rhombohedral Ca8BiIn15O32 (space group R-3m) / r²SCANh / average volume per atom 14.3 Å³ per atom
triclinic PON (space group P1) / r²SCAN / average volume per atom 15.7 Å³ per atom
rhombohedral CaInI3 (space group R3m) / vdW-DF3-opt1 / average volume per atom 45.0 Å³ per atom
tetragonal Mg4Au5Al (space group P4/mmm) / r²SCAN / average volume per atom 17.2 Å³ per atom
rock-salt PbTe (space group Fm-3m) / r²SCAN / average volume per atom 34.9 Å³ per atom [experiment: volume 33.60 Å³/atom (diffraction)]
orthorhombic Sr2AgN (space group Cmcm) / r²SCAN / average volume per atom 24.2 Å³ per atom
hexagonal CeCuCd (space group P-62m) / r²SCAN / average volume per atom 22.5 Å³ per atom
orthorhombic RbFeO2 (space group Pbca) / r²SCAN+U / average volume per atom 16.8 Å³ per atom [experiment: volume 16.86 Å³/atom (298 K, diffraction)]
orthorhombic Mg2Hg (space group Pnma) / r²SCAN+rVV10 / average volume per atom 20.5 Å³ per atom [experiment: volume 21.05 Å³/atom (diffraction)]
rhombohedral Ga5Al2P3Sb4 (space group R3m) / HSE12s+SOC / average volume per atom 25.1 Å³ per atom
wurtzite CdTe (space group P63mc) / PET-MAD-S 1.6 (machine-learned potential) / average volume per atom 35.2 Å³ per atom [experiment: CdTe (F-43m): volume 34.01 Å³/atom (diffraction)]
triclinic K8Pb2O7(O2) (space group P1) / r²SCAN / average volume per atom 20.2 Å³ per atom
tetragonal CoO2 (space group P42/mnm) / r²SCAN / average volume per atom 8.5 Å³ per atom [experiment: CoO2 (Cm): volume 10.12 Å³/atom (diffraction)]
orthorhombic FrCeCdSe3 (space group Cmcm) / r²SCAN+rVV10 / average volume per atom 33.6 Å³ per atom
monoclinic GaCrF5 (space group C2/c) / r²SCAN+U / average volume per atom 12.8 Å³ per atom
tetragonal ZrSnO4 (space group I-4m2) / r²SCAN / average volume per atom 14.1 Å³ per atom